| formula | space group | theory | remark | E_form [eV atom⁻¹] | measured |
|---|---|---|---|---|---|
| GaInIr₂ | P4/mmm | vdW-DF-cx | - | -0.22 | - |
| NiO | Fm-3m | PBE+U | - | -1.18 | formation enthalpy = -244 kJ/mol (298 K) |
| CGaHf₂ | R3m | hybrid DFT (HSE06) | - | -0.82 | - |
| Al₂BaSn₂ | P4/nmm | DFT (r2SCAN) | - | -0.34 | - |
| Br₃CdH₃S | P1 | DFT (LDA) | - | -0.74 | - |
| CuSrZn₃ | Cmcm | DFT-PBEsol | - | -0.15 | - |
| Ru₃Sb₂Ti₂ | R3m | r2SCAN+SOC | - | -0.65 | - |
| CaCu5-type LaNi5 | P6/mmm | HSE06+D3 | - | -0.31 | formation enthalpy = -158.9 kJ/mol (CaCu5 type) |
| PbGa2I6 | R3 | r2SCAN+rVV10 | - | -0.60 | - |
| Ga₄Ti₅W | P4/mmm | DFT (r2SCAN) | - | -0.39 | - |
| Cu₂O₅Ru | C2/c | DFT (r2SCAN) | - | -0.78 | - |
| double perovskite Cl₆Cs₂NaY | - | r2SCAN+rVV10 | - | -2.54 | formation enthalpy = -2400 kJ/mol (ideal cryolite (elpasolite), cubic, single crystal, 298 K, solution calorimetry with thermochemical cycle) |
| Cs2K2Au2O | C2/m | DFT (r2SCAN) | - | -0.64 | - |
| CuLi | R3̄m | DFT (r2SCAN) | - | 0.00 | - |
| CaO₆SnTi₂ | R3 | DFT (r2SCAN) | - | -2.92 | - |
| O₇Ta₂W | P2/c | r2SCAN+rVV10 | - | -2.79 | - |
| CaSn₄Te₅ | I4/m | DFT (r2SCAN) | - | -0.58 | - |
| CuGe₂NiO₆ | C2/c | r2SCAN+U | - | -1.54 | - |
| C₃F₂Hf₄ | P3̄m1 | DFT (r2SCAN) | - | -1.82 | - |
| GeIn₂Te | I4̄2d | DFT-PBEsol | - | -0.10 | - |
| CrS | P6₃/mmc | DFT (r2SCAN) | - | -0.87 | CrS (monoclinic, C2/c): formation enthalpy = -0.8063 eV/atom (298 K) |
| Co₆Fe₄MnPd₅ | P1̄ | DFT (r2SCAN) | doubtful: it includes the strain energy of another functional's geometry | 0.01 | - |
| Ga₂MnSn₆ | P6̄2m | DFT (LDA) | not the ground state; doubtful: it includes the strain energy of another functional's geometry | 0.17 | - |
| AlInSc₂ | P4/mmm | hybrid DFT (HSE06) | doubtful: it includes the strain energy of another functional's geometry | -0.49 | - |
| Ba₆Ni₂O₉Sr | I4mm | r2SCAN+U | - | -2.47 | - |
| HfZn₂₂ | Fd3̄m | DFT (r2SCAN) | - | -0.06 | - |
| RhY | P6₃/mmc | MACE-MPA-0 (machine-learned potential) | - | -0.76 | RhY (Pm-3m): formation enthalpy = -152 kJ/mol |
| GaNiSn₅Y₂ | Amm2 | DFT (r2SCAN) | - | -0.48 | - |
| N₃VZr₂ | Amm2 | hybrid DFT (HSE06) | - | -1.25 | - |
| Cr₃Cu | Cmmm | MS-PBEl | doubtful: it includes the strain energy of another functional's geometry | 0.27 | - |
| AlLaSc | P4/nmm | DFT (r2SCAN) | - | -0.27 | - |
| Cl₃NbO | P4̄2₁m | r2SCAN+rVV10 | - | -1.98 | Cl3NbO (P42/mnm): formation enthalpy = -879.5 kJ/mol (298 K) |